tetragonal TlS (space group I4/mcm)
functional: DFT (r2SCAN)
volume: 27 Å^3/atom
experiment: volume = 25.76 Å³/atom (diffraction)

ordered Sr0.8Ca0.2O (space group R-3m)
functional: DFT (r2SCAN)
E_f: -3.0 eV atom⁻¹

C16H12K2O6 (space group P21/c), Va_{H}, atomic position 4e: 0.19, 0.71, 0.24
functional: r²SCAN+rVV10 with HSE06 band edges
number of unpaired electrons (q = +1): 0.00
number of unpaired electrons (q = 0): 1
number of unpaired electrons (q = -1): 0.00

C8H20Cl2N2O3Pt (space group P-1)
functional: hybrid DFT (HSE06)
calculated minimum direct energy gap: 4.13 eV
calculated fundamental gap including spin–orbit effects: 4.09 eV
calculated min. direct gap (incl. SOC): 4.10 eV

C28H28N2NiO2S4 (space group P-1)
functional: r²SCAN+rVV10
calculated minimum direct energy gap: 2.02 eV

InSeS (space group P21/c)
functional: G₀W₀@r²SCAN
calculated fundamental band gap from G₀W₀: 2.07 eV

Ga3RhCo2Zr3 (space group P-62m)
functional: DFT (r2SCAN)
elastic constant C11: 243 GPa
elastic constant C12: 101 GPa
elastic constant C13: 123 GPa
elastic constant C33: 175 GPa
elastic constant C44: 88.1 GPa

ordered In0.5Ga0.5P0.25Sb0.75 (space group P3m1)
functional: PET-OMAD-S (machine-learned potential)
remark: without LO-TO splitting
maximum zone-center phonon frequency (no LO-TO splitting): 300 1/cm

Cr2CaB6 (space group Immm)
functional: hybrid DFT (HSE06)
density of states within about 0.4 eV of the Fermi energy: 0.320 states/eV per atom

InAl3N4 (space group P3m1), +1% uniaxial strain along [0001]
functional: hybrid DFT (HSE06)
calculated band gap E_g: 2.5 eV

Ir2Ni (space group Immm), (013)-oriented surface, non-spin-polarized
functional: DFT (r2SCAN)
work function φ: 5.5 eV

TlGeVCl6 (space group P312), neutral H interstitial, 27-atom cell
functional: DFT (r2SCAN)
maximum host-atom displacement: 0.827 angstrom

InCu2La3 (space group P4/mmm)
functional: DFT (r2SCAN)
CIELAB lightness L*: 80
a* coordinate in CIELAB color space: -5
colour coordinate b*: 3
CIELAB chroma C*: 6

BaSn3S4 (space group P21/m)
functional: r²SCAN+rVV10
E_f: -1.0 eV atom⁻¹

K3AlF6 (space group Fm-3m)
functional: hybrid DFT (HSE06)
calculated band gap E_g: 8.8 eV

InMnBr3 (space group Pnma)
functional: r²SCAN+U+rVV10 and PBEsol+U
static relative permittivity: 22

amorphous Si0.64N0.36 (density 2.550 g/cm³)
functional: r²SCAN+rVV10
remark: a learned potential made the glass; this method failed its lab check; its conductivities tend to be low
Allen-Feldman thermal conductivity at 300 K: 0.912 W/(m·K)
thermal diffusivity coefficient at 300 K: 0.500 mm²/s

Mo2V5Ta (space group I4/mmm)
functional: DFT (r2SCAN)
mean Bader basin volume V_Bader of Ta: 17.9 Å3
mean Bader basin volume V_Bader of V: 12.0 Å3
mean Bader basin volume V_Bader of Mo: 19.0 Å3

Na2C6O6S2Cl4·2H2O (space group P21/c)
functional: r²SCAN+rVV10
electron effective mass along [010]: 2.6 m₀
effective electron mass in the c direction: 16 m₀

ZrNb3C4 (space group Cmmm), (021) surface
functional: DFT (r2SCAN)
work function φ: 3.4 eV

HfTiFe2Ir2Al2 (space group P-4m2)
functional: DFT (r2SCAN)
(V_xx − V_yy)/V_zz at the Hf site: 0.00
electric field gradient V_zz at Ti: 0.047 ×10²¹ V/m²
(V_xx − V_yy)/V_zz at the Ti site: 0.00

AgRb2PS4 (space group P-1), mobile holes (h⁺)
functional: HSE06 + SOC
S at carrier concentration 1e+18 cm⁻³ and T = 300 K: 656 μV/K
S at carrier concentration 1e+19 cm⁻³ and T = 300 K: 458 μV/K
S at carrier concentration 1e+20 cm⁻³ and T = 300 K: 268 μV/K
S at carrier concentration 1e+21 cm⁻³ and T = 300 K: 103 μV/K

Pt2ErSi2 (space group P4/nmm)
functional: DFT (r2SCAN)
ω_p: 5.03 eV
square root of the mean-square Fermi velocity: 6.11 ×10⁵ m/s
ρ·λ: 12.4 ×10⁻¹⁶ Ω m²
ħω_p,min: 4.10 eV
ω_p,max: 5.43 eV
ρ_0λ along the best axis: 10.5 ×10⁻¹⁶ Ω m²

MgLaCu2 (space group Fm-3m), +2.4% biaxial strain in the (111) plane
functional: DFT (r2SCAN)
remark: without LO-TO splitting
maximum zone-center phonon frequency (no LO-TO splitting): 238 1/cm

MgSe2O7 (space group P-1), for T = 300 K
functional: DFT (r2SCAN)
median group velocity of heat-carrying phonons along the direction of lowest thermal conductivity: 1.2 km s⁻¹

BeTiSi (space group P63/mmc)
functional: DFT (r2SCAN)
volume: 13 Å^3/atom

YGaSi (space group P63/mmc)
functional: DFT (r2SCAN)
unscreened free-electron (Drude) plasma energy: 2.87 eV
minimum unscreened plasma energy over polarizations: 2.45 eV
lowest plasmon energy ħω_pl: 15.09 eV
−ε′/ε″ (633 nm): 0.22
solar-weighted absorptance of an optically thick sample: 41 %
T_lum (film thickness 10 nm): 23 %

CoNb2Zr (space group P21/m)
functional: DFT (r2SCAN)
real dielectric function ε_1(633 nm): -6.0
absorptive part ε_2 of the complex permittivity for 633 nm light: 33

MgAgYF6 (space group P42nm)
functional: DFT (r2SCAN)
powder SHG coefficient: 0.08 pm/V
maximum second-order NLO coefficient d for co-polarized fundamental and SH waves: 0.20 pm/V
Miller δ: 0.042 pm/V

Pu2MnCs2Se6 (space group C2/m)
functional: r²SCAN+rVV10
electric field gradient V_zz at Cs: -12.8 ×10²¹ V/m²
(V_xx − V_yy)/V_zz at the Cs site: 0.01
Cs NQCC (absolute value): 1.06 MHz
highest nuclear quadrupole resonance frequency of cesium: 0.227 MHz
electric field gradient V_zz at Mn: 0.50 ×10²¹ V/m²
(V_xx − V_yy)/V_zz at the Mn site: 0.48

Cu3Sc (space group R-3m)
functional: DFT (r2SCAN)
density of states at the Fermi energy: 0.67 per eV per atom

ScSi deposited on BAs (001)
functional: r²SCAN with HSE06 band edges
remark: this method failed a lab check: a barrier's change between two contacts on one III–V crystal; this method failed a lab check: a barrier's change between two nitrides or other such compounds on Si or Ge
electron barrier height: 1.08 eV
hole barrier height: 0.680 eV